First-principles data

Task: estimate the r2SCAN meta-GGA result for Ni2VTe3 (space group P21/m).
Answer: volume per atom 23.1 Å³ per atom

In the lab, CsH2PO4 (P21) shows a highest zone-centre phonon of 2680 cm⁻¹ (80 K, Raman).
Task: estimate the r2SCAN meta-GGA result for paraelectric CDP (remark: has imaginary modes; without LO-TO splitting).
Answer: ω_max(Γ) 2949 cm^-1

Q: What does r2SCAN meta-GGA give for intermetallic CoRuIr (space group Cmcm)?
A: The calculated band gap with SOC is 0.00 eV.

Task: estimate the r2SCAN+rVV10 result for Fm-3m ZrN(100) on P-4m2 CdZnTe2(001) [zincblende (100)].
Answer: minimum interfacial distance 2.06 Å and potential step due to the interface dipole -1.47 eV

Task: estimate the r2SCAN+U result for barium strontium cobalt oxide (BaSrCoO4) (space group P21/m).
Answer: net magnetization 0.00 Bohr magnetons per atom

Q: What does r2SCAN+rVV10 give for K3Ag2CdCl9 (space group P-3m1)?
A: The number of electrons in occupied 3p states per K atom is 6.0, the barycentre of the filled part of the K 3p band referenced to the Fermi energy is -12.77 eV, the number of electrons in occupied 4d states per Ag atom is 9.5, the barycentre of the filled part of the Ag 4d band referenced to the Fermi energy is -3.62 eV, the number of electrons in occupied 4d states per Cd atom is 10 and the barycentre of the filled part of the Cd 4d band referenced to the Fermi energy is -7.74 eV.

Task: estimate the r2SCAN meta-GGA result for intermetallic La3Sn (space group Pm-3m).
Answer: net magnetization 0.20 Bohr magnetons per atom

Task: estimate the HSE06 hybrid DFT result for radium aluminum indium telluride (RaAlInTe4) (space group I222).
Answer: softest optical mode frequency at q = 0 (negative if unstable) 24.78 cm^-1

Task: estimate the revTPSS result for molybdenum tungsten nitride (Mo3WN4) (space group P-6m2).
Answer: DOS within ~0.2 eV of EF 0.511 states/eV per atom

Task: estimate the r2SCAN+U result for iron chromium iridium oxide (FeCrIrO6) (space group P-31c) (temperature: 600 K).
Answer: lattice contribution to the thermal conductivity along a within one grain of size 100 nm 2.5 W/(m K), b-axis lattice thermal conductivity of a single 100 nm grain 2.5 W/(m K) and lattice thermal conductivity along the c axis within a single 100 nm grain 2.6 W/(m K)

Task: estimate the HSE06 hybrid DFT result for CdZnTe2 (space group I-42d).
Answer: calculated E_gap 1.81 eV

Q: What does DFT (PBEsol) give for titanium ruthenium telluride (TiRuTe) (space group F-43m)?
A: The D_calc is 8.24 g/cm³ and the formation energy with respect to competing phases is 52 meV per atom.

Task: estimate the r2SCAN meta-GGA result for YRhGe2 (space group Immm).
Answer: ρλ along the worst axis 69.8 ×10⁻¹⁶ Ω m²

Q: What does r2SCAN shifted to the HSE06 gap give for Y3BiO7 (space group Cmcm)?
A: The RI (long-wavelength limit) is 2.04, the ion-clamped dielectric constant is 4.17, the n at 589 nm is 2.11, the optical birefringence (λ → ∞) is 0.067, the birefringence value (Δn) at λ = 589 nm is 0.075 and the Abbe number (νd) is 19.

Task: estimate the DFT (PBEsol) result for intermetallic CuInSn2 (space group P4/mmm).
Answer: DOS within ~0.2 eV of EF 0.434 states/eV per atom

Task: estimate the r2SCAN+rVV10 with HSE06 band edges result for Cd on Se's site in zinc-blende CdSe (space group F-43m) (in the growth that favours it most).
Answer: E_form (EF at midgap) 1.34 eV

Q: What does r2SCAN meta-GGA give for lanthanum magnesium gold germanide (La2MgAu4Ge3) (space group P-4m2)?
A: The free-carrier plasma energy without interband screening is 4.06 eV, the minimum unscreened plasma energy over polarizations is 3.83 eV, the lowest plasmon energy is 12.75 eV, the solar energy absorption of an opaque layer is 44 %, the light transmittance τv of a 10 nm layer is 25 % and the hyperbolic window width is 0.00 eV.

Q: What does r2SCAN+rVV10 with HSE06 band edges give for tetragonal Ba3SiO5(001)/cubic LaAlO3(100), fit 2?
A: The valence band offset of the film with respect to the substrate is 0.390 eV and the conduction band offset of the film with respect to the substrate is 0.461 eV.

Q: What does vdW-DF2 give for hafnium tantalum aluminum carbide (Hf3TaAl2C2) (space group P-3m1)?
A: The volume per atom is 16.8 Å³ per atom.

Q: What does r2SCAN+rVV10 give for bismuth sulfide (Bi8S3) (space group R-3m)?
A: The elastic stiffness C11 is 87.3 GPa, the elastic stiffness C12 is 31.3 GPa, the elastic stiffness C13 is 26.7 GPa, the elastic stiffness C33 is 34.0 GPa, the elastic stiffness C44 is 21.5 GPa and the elastic stiffness C14 is -11.7 GPa.

Task: estimate the r2SCAN meta-GGA result for intermetallic UIrGa5 (space group P4/mmm).
Answer: net magnetization 0.00 Bohr magnetons per atom

Task: estimate the r2SCAN meta-GGA result for intermetallic CaAg4Au8 (space group I4/mmm).
Answer: free-carrier plasma energy without interband screening 5.51 eV, minimum unscreened plasma energy over polarizations 5.46 eV, −ε1/ε2 at 633 nm 1.8, solar energy absorption of an opaque layer 25 %, light transmittance τv of a 10 nm layer 45 % and hyperbolic window width 0.00 eV

Q: What does r2SCAN meta-GGA give for manganese iron copper nitride (Mn2FeCuN) (space group P4/mmm)?
A: The density of states at the Fermi energy is 0.46 per eV per atom.

Experiment gives P2S5 (P-1) a density of 2.03 g/cm³ (298 K).
Q: What does r2SCAN+rVV10 give for P2S5 (diphosphorus pentasulfide) (space group C2/c)?
A: The ΔE_hull is 39 meV per atom, the energy of cohesion is 3.38 eV/atom and the D_calc is 2.30 g/cm³.